Q: What does r²SCAN with independent particles and r²SCAN's gap, where absorption reaches 1 per μm give for Ce$_{4}$N$_{4}$Te$_{3}$ (Amm2) (remark: by direct transitions alone, 0.03 eV above the indirect gap)?
A: The photon energy at which the absorption coefficient reaches 1 μm⁻¹ is 0.30 eV.

Q: What does a learned potential, on a structure that the potential relaxed and DFT didn't give for Lu$_{7}$Y$_{2}$Pd$_{7}$ (P4mm)?
A: The MLIP-relaxed volume (no DFT relaxation) is 21.26 Å^3/atom, the E$_{f}$ (MLIP energy and geometry, not DFT-relaxed) is -0.836 eV per atom and the ΔE$_{MLIP}$ vs. competing phases (MLIP-relaxed, not DFT-relaxed) is 22 meV per atom.

Task: estimate the DFT-PBE result for Sr$_{2}$NiWO$_{6}$ (I4/m).
Answer: heat of formation -2.31 eV per atom

Q: What does r²SCAN, from the optical spectrum give for ScHfN2 (Fd-3m)?
A: The intraband plasma frequency is 6.56 eV.

Task: estimate the DFT-r2SCAN result for Fe$_{6}$Ge$_{2}$P (P-62m).
Answer: D$_{calc}$ 7.88 g cm⁻³, E$_{compound}$ − E$_{competing}$ phases 48 meV per atom, atomization energy per atom 4.46 eV per atom and DOS at E$_{F}$ 0.50 per eV per atom

Task: estimate the r²SCAN, harmonic result for B2 ScPt (Pm-3m).
Answer: r2SCAN-calculated lowest optical vibrational frequency at Γ (minus sign for imaginary modes) 160 1/cm, highest zone-centre mode frequency from r²SCAN, neglecting LO–TO splitting 160 1/cm, min. cell-doubling phonon freq. (r2SCAN, imaginary as negative) 20 1/cm, max. imag. phonon freq. (r2SCAN, listed as negative, 0 if none) 0 1/cm, max. phonon freq. (r2SCAN) 295 1/cm and avg. phonon freq. (DFT, r2SCAN) 128 1/cm

Task: estimate the DFT-r2SCAN result for ScGaN2 (P3m1) (-2% biaxial strain in the (0001) plane).
Answer: volume 12.7 Å^3/atom

Task: estimate the DFT (LDA) result for NiAs-type NiS.
Answer: average DOS within approximately ±0.2 eV of the Fermi level 0.592 states/eV per atom and average Fermi velocity 3.752 10⁵ m/s

Q: What does r²SCAN+U give for Ag$_{2}$VO$_{4}$ (P-1)?
A: The volume is 13.8 Å^3/atom.

Q: What does DFT-PBE give for LiNiVF$_{6}$ (P4$_{2}$nm)?
A: The theoretical bandgap is 0.34 eV.

Task: estimate the DFT-r2SCAN result for CrSBr (Pmmn).
Answer: volume 23.5 Å^3/atom

As measured, unstrained SnO2 (P42/mnm) has a band gap of 3.5 eV (approximate).
Task: estimate the HSE06@PBE result for tetragonal rutile SnO$_{2}$ ((001) plane strained biaxially by -0.8%).
Answer: theoretical bandgap 2.78 eV

Task: estimate the PBEsol+DMFT at 600 K result for BaFeO$_{4}$ (Pnma) (double counting: following, kelvin: 600).
Answer: magnetic-ion character at the poorer band edge in DMFT, set to 0 if gapless or if a wide band determines the gap 44 %

In the lab, SrSb2O6 (P-31m) shows a volume of 14.35 Å³/atom (294 K, diffraction).
Task: estimate the MS2 result for PbSb2O6-type SrSb$_{2}$O$_{6}$ (P-31m).
Answer: volume 14.6 Å^3/atom

Task: estimate the DFT-PBEsol result for HfTi2C (Cmmm).
Answer: volume 15.2 Å^3/atom

Task: estimate the a learned potential, quasi-harmonic to first order, on a structure that the potential relaxed and DFT didn't result for DyRhBi (P-62m).
Answer: α$_{L}$ (directional avg., 300 K, ML potential) 12.6 ×10⁻⁶ K⁻¹, mean linear thermal expansion coefficient from 300 to 1000 K predicted by a machine-learning potential 12.8 ×10⁻⁶ K⁻¹, Grüneisen parameter γ at 300 K (MLIP) 2.12, thermal pressure coefficient at 300 K from a machine-learning potential 3.95 MPa/K, MLIP-predicted coefficient of thermal expansion α$_{a}$ at 300 K 13.8 ×10⁻⁶ K⁻¹ and linear thermal expansion coefficient along the b axis at 300 K from a machine-learned potential 13.8 ×10⁻⁶ K⁻¹

In the lab, MoP (P-6m2) shows a = 3.22, c = 3.19 Å and a density of 7.34 g/cm³.
Task: estimate the DFT-PBEsol result for WC-type MoP.
Answer: a 3.207 angstrom, unit cell dimension c 3.173 angstrom, D$_{calc}$ 7.459 g cm⁻³, avg. NN distance r$_{NN}$ 2.438 angstrom, minimum first-shell distance around P 2.438 angstrom and longest P–X distance (X = first-shell neighbor) 2.438 angstrom

Task: estimate the DFT-r2SCAN result for Hf3Co2RhAs3 (P3m1).
Answer: theoretical smallest direct gap 1.35 eV

Task: estimate the r²SCAN+D3(BJ) result for a neutral Sn antisite on the S site (SnS) (next to 2 Ge and 1 Si) in SnSiGe$_{2}$S$_{4}$Se$_{4}$ (Pm) (calculated in a cell of 24 atoms).
Answer: average DOS within approximately ±0.4 eV of the Fermi level 0.209 states/eV per atom

Q: What does vdW-DF-cx give for a two-dimensional crystal of TiS$_{2}$ (2L, θ = 180°, S atop Ti)?
A: The interlayer binding energy of the bilayer is 0.382 J/m^2.

Task: estimate the DFT-PBEsol result for ordered In$_{0.5}$Ga$_{0.5}$N (P3m1).
Answer: θ$_{D}$ from elastic constants 461.4 K

Task: estimate the DFT-r2SCAN result for NaMgAs (P4/nmm).
Answer: D$_{calc}$ 2.98 g cm⁻³, E$_{compound}$ − E$_{competing}$ phases -97 meV per atom and atomization energy per atom 2.68 eV per atom

Experiment gives FeCl2 (R-3m) a Curie-Weiss temperature of 20.4 K (magnetic susceptibility).
Task: estimate the r²SCAN+U+rVV10 fit to orders result for FeCl$_{2}$ (C2/m) (transition: Néel).
Answer: Weiss constant from a fit to ordered spin states 14 K

Q: What does DFT-r2SCAN give for Ge$_{2}$(OH)$_{3}$F (P31m)?
A: The heat of formation is -1.23 eV per atom.

Task: estimate the r²SCAN+U result for FeAsO$_{4}$ (Cmcm) (element: Li).
Answer: theoretical band gap after filling with lithium 2.15 eV

Q: What does DFT-HSE06 give for SrB$_{2}$O$_{3}$F$_{2}$ (P31m)?
A: The volume is 10.0 Å^3/atom.

Task: estimate the PBE+D3(BJ) result for a two-dimensional crystal of BiInSe$_{3}$ (R3m) (2L).
Answer: cleavage energy E$_{cl}$ 0.40 J/m^2

Task: estimate the r²SCAN+U result for CrTiO3 (P-1).
Answer: largest atomic magnetic moment 2.44 Bohr magnetons, net magnetization 0.00 T and ferromagnetic stabilization energy relative to the lowest competing magnetic order -14 meV per magnetic atom

Q: What does DFT-PBEsol give for rocksalt MgSe (+3.6% shear, axes [110] and [001])?
A: The isotropic aggregate V$_{P}$ is 5.412 km s⁻¹, the polycrystalline transverse sound velocity is 3.232 km s⁻¹ and the θ$_{D}$ from elastic constants is 390.9 K.

Task: estimate the DFT-r2SCAN result for BaLaCoO4 (I4mm).
Answer: volume 13.5 Å^3/atom

Task: estimate the r²SCANh result for Cs$_{2}$Li$_{2}$TiS$_{4}$ (C222).
Answer: magnetic moment per atom 0.00 μB per atom

Task: estimate the anisotropic Eliashberg theory in PBEsol result for Zr$_{2}$TiTc$_{2}$ (I4/mmm).
Answer: T$_{c}$ (aniso. Eliashberg) 11.0 K